Calculated properties

According to PBEsol+DMFT, GeTiTe3 in R-3 has an electronic heat capacity coefficient γ of 12.995 mJ/(mol K²).
According to r2SCAN meta-GGA, Sc2Pd3Cu3 in Pmmm, #47 has an energy above hull of 90 meV/atom, a cohesive energy of 4.52 eV/atom, a states at Fermi level of 0.56 per eV per atom, an unenhanced Sommerfeld coefficient of 10.56 mJ/(mol K²) and a density of 8.39 g/cm³.
According to r2SCAN meta-GGA, HfTi5N4 in C2/m, #12 has an energy above hull of 78 meV/atom, a cohesive energy of 6.49 eV/atom, a states at Fermi level of 0.51 per eV per atom, an unenhanced Sommerfeld coefficient of 12.0 mJ/(mol K²), a density of 6.68 g/cm³ and a formation energy with spin-orbit coupling of -1.597 eV/atom.
At the r2SCAN meta-GGA level, AlCr5S8 in F-43m shows a vibrational entropy (50 K) of 15 J/(mol K), a vibrational entropy (100 K) of 74 J/(mol K), a vibrational entropy (200 K) of 216 J/(mol K), a vibrational entropy (298 K) of 330 J/(mol K), a vibrational entropy (600 K) of 557 J/(mol K) and a vibrational entropy (1000 K) of 731 J/(mol K).
At the r2SCAN+U level, MnAsO4 in P2_1/c, #14 shows a vibrational entropy (50 K) of 6.0 J/(mol K), a vibrational entropy (100 K) of 25.2 J/(mol K), a vibrational entropy (200 K) of 68.4 J/(mol K), a vibrational entropy (298 K) of 106.2 J/(mol K), a vibrational entropy (600 K) of 191.4 J/(mol K) and a vibrational entropy (1000 K) of 263.4 J/(mol K).
At the r2SCAN+rVV10 level, Mg2In5Bi5 in C2/m, #12 shows an energy above hull of 71 meV/atom, a cohesive energy of 2.51 eV/atom, a states at Fermi level of 0.32 per eV per atom, an unenhanced Sommerfeld coefficient of 9.1 mJ/(mol K²), a density of 7.78 g/cm³ and a formation energy with spin-orbit coupling of -0.033 eV/atom.
At the r2SCAN meta-GGA level, TaIr2 in I4_1/amd, #141 shows an energy above hull of 0.0 meV/atom, a cohesive energy of 8.12 eV/atom, a states at Fermi level of 0.38 per eV per atom, an unenhanced Sommerfeld coefficient of 2.73 mJ/(mol K²), a density of 20.57 g/cm³ and a formation energy with spin-orbit coupling of -0.726 eV/atom.
At the PBEsol+DMFT level, a (110) film of RhPt4 (about 9 Å thick ({210} on the underlying cubic axes), with Pd for the outermost Pt) shows an electronic heat capacity coefficient γ of 23.535 mJ/(mol K²).
According to r2SCAN meta-GGA, alpha-Y2Si2O7 in P-1 has an isochoric heat capacity (50 K) of 24 J/(mol K), an isochoric heat capacity (100 K) of 73 J/(mol K), an isochoric heat capacity (200 K) of 144 J/(mol K), an isochoric heat capacity (298 K) of 186 J/(mol K), an isochoric heat capacity (600 K) of 242 J/(mol K) and an isochoric heat capacity (1000 K) of 262 J/(mol K).
At the PBEsol+DMFT level, Pd2Ni6N(111) in Fm-3m, #225 (film 4.2 angstroms in thickness) shows an electronic heat capacity coefficient γ of 100.71 mJ/(mol K²).
At the r2SCAN meta-GGA level, Sr2RuCu3Ge4 in P-4m2, #115 shows an energy above hull of 67 meV/atom, a cohesive energy of 4.08 eV/atom, a states at Fermi level of 0.44 per eV per atom, an unenhanced Sommerfeld coefficient of 10.5 mJ/(mol K²) and a density of 6.80 g/cm³.
According to r2SCAN, harmonic, at constant volume, B1 ZrN has a harmonic heat capacity at 298 K by r2SCAN of 39.8 J/(mol K). As measured, ZrN (Fm-3m) has a heat capacity of 40.44 J/(mol K) (298.15 K).
At the PBEsol+DMFT level, Hf2VSi2Ge in Cmmm shows an electronic heat capacity coefficient γ of 11.694 mJ/(mol K²).
At the r2SCAN meta-GGA level, LiNbO2 in R3m, #160 shows a vibrational entropy (50 K) of 1.2 J/(mol K), a vibrational entropy (100 K) of 8.0 J/(mol K), a vibrational entropy (200 K) of 32.8 J/(mol K), a vibrational entropy (298 K) of 58.8 J/(mol K), a vibrational entropy (600 K) of 118.0 J/(mol K) and a vibrational entropy (1000 K) of 166.4 J/(mol K).
According to r2SCAN+U, olivine-type NiPO4 has a vibrational entropy (50 K) of 3.6 J/(mol K), a vibrational entropy (100 K) of 18.0 J/(mol K), a vibrational entropy (200 K) of 56.4 J/(mol K), a vibrational entropy (298 K) of 91.8 J/(mol K), a vibrational entropy (600 K) of 173.4 J/(mol K) and a vibrational entropy (1000 K) of 244.2 J/(mol K).
According to PBEsol+DMFT, Ta6PdPt in Pm-3 has an electronic heat capacity coefficient γ of 16.520 mJ/(mol K²).
At the r2SCAN+rVV10 level, K2Bi8Se13 in C2/m, #12 shows an isochoric heat capacity (50 K) of 299 J/(mol K), an isochoric heat capacity (100 K) of 469 J/(mol K), an isochoric heat capacity (200 K) of 543 J/(mol K), an isochoric heat capacity (298 K) of 559 J/(mol K), an isochoric heat capacity (600 K) of 570 J/(mol K) and an isochoric heat capacity (1000 K) of 573 J/(mol K).
At the r2SCAN meta-GGA level, La8NiIn3 in P6_3mc, #186 shows an energy above hull of 0.0 meV/atom, a cohesive energy of 4.06 eV/atom, a states at Fermi level of 0.75 per eV per atom, an unenhanced Sommerfeld coefficient of 21.1 mJ/(mol K²) and a density of 6.71 g/cm³.
At the r2SCAN meta-GGA level, YbMnCoGe2 in I-4m2, #119 shows an energy above hull of 24 meV/atom, a cohesive energy of 4.04 eV/atom, a states at Fermi level of 0.67 per eV per atom, an unenhanced Sommerfeld coefficient of 7.85 mJ/(mol K²), a density of 8.58 g/cm³ and a formation energy with spin-orbit coupling of -0.497 eV/atom.
At the r2SCAN meta-GGA level, Ti2AlSn in P4/mmm, #123 shows an energy above hull of 75 meV/atom, a cohesive energy of 4.42 eV/atom, a states at Fermi level of 0.59 per eV per atom, an unenhanced Sommerfeld coefficient of 5.56 mJ/(mol K²), a density of 5.73 g/cm³ and a formation energy with spin-orbit coupling of -0.367 eV/atom.
According to r2SCAN meta-GGA, Hf4NbN4 in I4/m, #87 has an energy above hull of 49 meV/atom, a cohesive energy of 7.33 eV/atom, a states at Fermi level of 0.31 per eV per atom, an unenhanced Sommerfeld coefficient of 6.57 mJ/(mol K²), a density of 12.67 g/cm³ and a formation energy with spin-orbit coupling of -1.653 eV/atom.
At the r2SCAN meta-GGA level, VCrPt6 in P-6m2, #187 shows an energy above hull of 67 meV/atom, a cohesive energy of 5.66 eV/atom, a states at Fermi level of 1.30 per eV per atom, an unenhanced Sommerfeld coefficient of 24.56 mJ/(mol K²), a density of 17.82 g/cm³ and a formation energy with spin-orbit coupling of -0.368 eV/atom.
According to PET-MAD, harmonic, on a structure that the potential relaxed and DFT didn't, LaMg3N3 in C2/m, #12 has a ratio of the lowest phonon gap's upper edge to its lower (1 if there is no gap) by a learned potential of 1, a zero-point energy by a learned potential of 63.7 meV per atom and a vibrational entropy at 298 K by a learned potential of 133.0 J/(mol K).
According to r2SCAN meta-GGA, TaNbIr6 in P4/mmm, #123 has an energy above hull of 6 meV/atom, a cohesive energy of 7.85 eV/atom, a states at Fermi level of 0.28 per eV per atom, an unenhanced Sommerfeld coefficient of 5.28 mJ/(mol K²), a density of 19.99 g/cm³ and a formation energy with spin-orbit coupling of -0.709 eV/atom.
At the r2SCAN+rVV10 level, ZnGaSb2 in I-42d, #122 shows an energy above hull of 82 meV/atom, a cohesive energy of 2.63 eV/atom, a states at Fermi level of 0.54 per eV per atom, an unenhanced Sommerfeld coefficient of 5.04 mJ/(mol K²), a density of 5.67 g/cm³ and a formation energy with spin-orbit coupling of -0.056 eV/atom.
According to PBEsol+DMFT, YRu2GeAs in I4mm, #107 has an electronic heat capacity coefficient γ of 4.510 mJ/(mol K²).
According to PBEsol+DMFT, ThCr2Si2-type BaPd2As2 in I4/mmm, #139 (1.5 GPa) has an electronic heat capacity coefficient γ of 4.830 mJ/(mol K²). Experiment gives BaPd2As2 (I4/mmm) a Sommerfeld coefficient of 6.1 mJ/(mol K²) (by heat capacity, on single crystals).
At the r2SCAN meta-GGA level, Sr2Cu(AsO4)2 in C2/m, #12 shows a vibrational entropy (50 K) of 29 J/(mol K), a vibrational entropy (100 K) of 91 J/(mol K), a vibrational entropy (200 K) of 205 J/(mol K), a vibrational entropy (298 K) of 295 J/(mol K), a vibrational entropy (600 K) of 488 J/(mol K) and a vibrational entropy (1000 K) of 644 J/(mol K).
According to r2SCAN meta-GGA, Mn3Si in I4/mmm, #139 has an energy above hull of 0.0 meV/atom, a cohesive energy of 3.87 eV/atom, a states at Fermi level of 0.40 per eV per atom, an unenhanced Sommerfeld coefficient of 3.80 mJ/(mol K²) and a density of 6.66 g/cm³. As measured, Mn3Si (Fm-3m) has a Sommerfeld coefficient of 68.8 mJ/(mol K²) (roughly, at low temperatures, from the heat capacity, on a polycrystal). As measured, Mn3Si (low temperature form, Fm-3m) has a density of 6.71 g/cm³ (pycnometry).
At the PBEsol+DMFT level, MnP-type NiSi in Pnma, #62 (+1.5% (001) biaxial strain) shows an electronic heat capacity coefficient γ of 1.256 mJ/(mol K²). In experiments on unstrained NiSi (Pnma), the Sommerfeld coefficient is 1.73 mJ/(mol K²).
According to r2SCAN+rVV10, BaTe2F10 in C2/c, #15 has a vibrational entropy (50 K) of 46 J/(mol K), a vibrational entropy (100 K) of 126 J/(mol K), a vibrational entropy (200 K) of 263 J/(mol K), a vibrational entropy (298 K) of 365 J/(mol K), a vibrational entropy (600 K) of 573 J/(mol K) and a vibrational entropy (1000 K) of 734 J/(mol K).
At the DFT (PBEsol) level, SnSi2 in I-4m2, #119 shows a lowest optical phonon at the zone centre (negative if imaginary) of 63.58 cm⁻¹, a mean linear thermal expansion coefficient at 300 K of 3.654 10⁻⁶/K, a mean Grüneisen parameter at 300 K of 0.522, a heat capacity at constant pressure at 300 K of 65.31 J/(mol K) and an entropy at 298.15 K of 82.71 J/(mol K).